Simulation summary

Compound, Symmetry, Functional, Result, experimental value
Mo5GeB2, I4/mcm, r2SCAN, bulk modulus K 272 GPa, -
Na2CuO2, I4/mmm, SevenNet-l3i5 (machine-learned potential), minimum optical phonon frequency ω_min at the Γ point (imaginary modes negative) 122.1 cm^-1, -
ilmenite-type TiSnO3, R-3, derived from G0W0@r2SCAN (with r2SCAN's spin-orbit coupling added), theoretical absolute offset from 2.3 eV of the G₀W₀ energy gap Eg including spin-orbit interaction 0.55 eV, -
ScY2GaN4, R-3m, PBEsol, elastic stiffness c33 362.6 GPa; elastic stiffness c44 85.37 GPa; Hill-averaged Poisson ratio 0.300; longitudinal acoustic velocity (polycrystalline average) 7.166 km s⁻¹; shear sound speed (polycrystalline) 3.833 km s⁻¹; Debye temperature (elastic) 552.9 K, -
NbNi9In2, P4/mmm, PET-OMat-S (machine-learned potential), minimum optical phonon frequency ω_min at the Γ point (imaginary modes negative) 85.78 cm^-1, -
demicheleite-(Cl) (BiSCl), -, r2SCAN+D4, cell volume per atom 26.1 Å³ per atom, volume = 25.79 Å³/atom (diffraction)
In2AlP2As, I-4m2, PBEsol, cell volume per atom 24.4 Å³ per atom, -
MnSeO4·H2O, C2/c, r2SCAN+U, shear modulus 19 GPa; E 49 GPa, -
ErScPt2, Fm-3m, PBE, ΔEf -1.21 eV/atom, -
NaLiBa2Bi2, P-6m2, r2SCAN+rVV10, energy above the convex hull of competing phases 35 meV per atom, -
ScAlGaN3, P3m1, PBE, ΔEf -0.97 eV/atom, -
La5MgAl2, Amm2, PBEsol, theoretical density 5.67 g/cm^3; density of states at the Fermi energy 1.09 per eV per atom, -